First-principles data

r²SCAN gives BaF (space group R-3m) a daylight through a 10 nm film of 67 %, a width of hyperbolic range of 0.00 eV and a mean interband ε2 from 800 to 2500 nm of 13.

r²SCAN predicts that K2Na3AuO4 (space group C2/m) has a distance to the next valence band of 0.10 eV.

r2SCAN with HSE06 band edges gives a P_S center in BaPt2S3 (space group P41212) (site 4a at 0.74 0.74 0, in the growth that favours it most) a formation energy with Fermi level at valence band top (charge -1) of 1.24 eV.

r²SCAN predicts that MgPd6Al (space group P4/mmm) has a plasma frequency of 5.23 eV, a rms Fermi velocity of 4.34 ×10⁵ m/s, a resistivity times mean free path of 9.59 ×10⁻¹⁶ Ω m², a lowest plasma frequency of 5.15 eV, a highest plasma frequency of 5.40 eV and a resistivity times mean free path along best axis of 9.28 ×10⁻¹⁶ Ω m².

LDA predicts that Hf2Zr2NbS10 (space group P3m1) has a density of states within about 0.4 eV of the Fermi level of 0.201 states/eV per atom.

GGA-PBEsol predicts that cesium tantalate (space group Cmmm) has a lowest optical phonon at the zone centre (negative if imaginary) of -154.0 cm⁻¹, a mean electronic relative permittivity of 5.418 and a long-wavelength refractive index (mean over directions) of 2.328.

HSE predicts that Cs2SiH6 (space group P-3m1) has a calculated least direct gap of 3.36 eV and a calculated band gap with spin-orbit coupling of 3.26 eV.

HSE06 + SOC gives holes in Y3BiO6 (space group R-3) a Seebeck coefficient at 600 K (doping 1e+18 per cm³) of 730 μV/K, a Seebeck coefficient at 600 K (doping 1e+19 per cm³) of 531 μV/K, a Seebeck coefficient at 600 K (doping 1e+20 per cm³) of 332 μV/K and a Seebeck coefficient at 600 K (doping 1e+21 per cm³) of 126 μV/K.

TPSS predicts that ordered Cd0.25Hg0.75S (space group R3m) has a calculated band gap of 0.00 eV.

r²SCAN predicts that SrZn4 (space group Cmcm) has a net magnetic moment of 0.00 μB per atom.

r²SCAN predicts that Na10CaSn12 (space group I-43m) has a shear modulus of 12.4 GPa, a Young's modulus of 31.6 GPa, a Poisson ratio of 0.28, a density of 3.99 g/cm³, a hydrostatic bulk modulus of 23.5 GPa and a universal anisotropy index of 0.64.

r2SCAN+rVV10 predicts that C13H16O4S (space group P21) has an energy above hull of 256 meV/atom, a cohesive energy of 4.67 eV/atom and a density of 1.44 g/cm³.

TM gives PuTl3 (space group Pm-3m) (+3% biaxial strain in the (111) plane) a density of states within about 0.4 eV of the Fermi level of 1.826 states/eV per atom and a largest spin moment on one atom of 5.511 μB.

r2SCAN + SOC predicts that CaMnCoC2 (space group I-4m2) has an orbital moments (spins along c, Co) of 0.003 μB.

r²SCAN predicts that La2NiGa10 (space group I4/mmm) has a shear modulus of 44.3 GPa, a Young's modulus of 112 GPa, a Poisson ratio of 0.27, a density of 6.98 g/cm³, a hydrostatic bulk modulus of 81.1 GPa and a universal anisotropy index of 0.04.

r2SCAN+rVV10 with HSE06 band edges predicts that a Mg_As center in alpha-arsenic telluride (space group C2/m) (site 4i at 0.29 0 0.86, in the growth that favours it most) has a formation energy with Fermi level at valence band top (charge +1) of 1.02 eV, a formation energy with Fermi level at valence band top (charge 0) of 0.77 eV and a formation energy with Fermi level at valence band top (charge -1) of 0.77 eV.

r2SCAN with HSE06 band edges gives Al on Si's site in Cu2MgSiS4 (space group I-42m) (in the growth that favours it most) a formation energy with Fermi level at valence band top (charge 0) of 1.27 eV and a formation energy with Fermi level at valence band top (charge -1) of 1.47 eV.

SevenNet-l3i5+D3(BJ) (machine-learned potential) predicts that silicon phosphide (space group R3m) (+3% uniaxial strain along [1-100]) has a volume of 19.8 Å³ per atom. Measurements on unstrained SiP (Cmc21) find a volume of 20.64 Å³/atom (293 K, diffraction).

r²SCAN predicts that Er2Al3Si2 (space group C2/m) has a mean Bader charge (Er) of 1.38 e, a mean Bader charge (Al) of 0.33 e and a mean Bader charge (Si) of -1.88 e.

r2SCAN+rVV10 predicts that Tl6I5F (space group C2/m) has an electrons per atom (filled shells, F 2p) of 5.6 and a band centre from the valence band top (filled shells, F 2p) of -3.32 eV.

r²SCAN gives AgZnF4 (space group P21/c) an elastic constant (C11) of 124 GPa, an elastic constant (C12) of 87.5 GPa, an elastic constant (C13) of 71.1 GPa, an elastic constant (C22) of 111 GPa, an elastic constant (C23) of 72.5 GPa and an elastic constant (C33) of 121 GPa.

TPSS gives BaMgAlSn2 (space group I-4m2) (+1.5% shear strain between [001] and [100]) a density of states within about 0.2 eV of the Fermi level of 0.397 states/eV per atom.

r2SCAN+U predicts that AgCuScCl6 (space group C2/c) has an energy above hull of 24 meV/atom and a density of 3.41 g/cm³.

PET-OMAD-S (machine-learned potential) predicts that Pt2Cu3Al2 (space group R3m) (remark: without LO-TO splitting) has a highest zone-center phonon frequency of 342 cm⁻¹.